Computed values

Task: estimate the r2SCAN+U shifted to the HSE06 gap result for ZnIn2CrO6 (P1).
Answer: n at 589 nm along the indicatrix axis 23° from the crystallographic c axis 2.22, 589 nm refractive index along an indicatrix axis inclined at 60° to b 2.32 and index of refraction at 589 nm along a principal axis tilted 31° from a 2.59

Q: What does DFT-r2SCAN give for Ho2CuB4O10 (P21/c)?
A: The mh* (∥ a) is 26 m0 and the hole eff. mass (b direction) is 32 m0.

Q: What does PBEsol+SOC give for Heusler ScPd2Sn (Fm-3m)?
A: The ħω_p is 4.3 eV, the rms electron speed at EF is 0.53 ×10⁶ m/s, the total DOS at the Fermi level (both spins) is 0.44 per eV per atom, the λep is 0.75, the transport e-ph coupling strength (λtr) is 0.95 and the phonon energy at which the cumulative transport electron-phonon coupling reaches half its total is 6.6 meV.
In the lab, ScPd2Sn (Fm-3m) shows an electron–phonon coupling constant of 0.52 (polycrystal, by McMillan's formula, inverted McMillan formula from Tc and the Debye temperature).

Q: What does DFT-PBEsol give for Hf2ZrTa3Cr6 (Cmmm)?
A: The lowest zone-center optical phonon frequency (negative if imaginary) is 92.97 1/cm.